{"formula": "Ni2BiBP2O10 (P21/m, 32 atoms per cell, 293 K, diffraction)", "source": "measured", "unit-cell volume": "345.8 Å³, or 10.81 Å³ per atom"}
{"formula": "Be (P63/mmc, 2 atoms per cell, 297 K, diffraction)", "source": "measured", "unit-cell volume": "16.22 Å³, or 8.11 Å³ per atom"}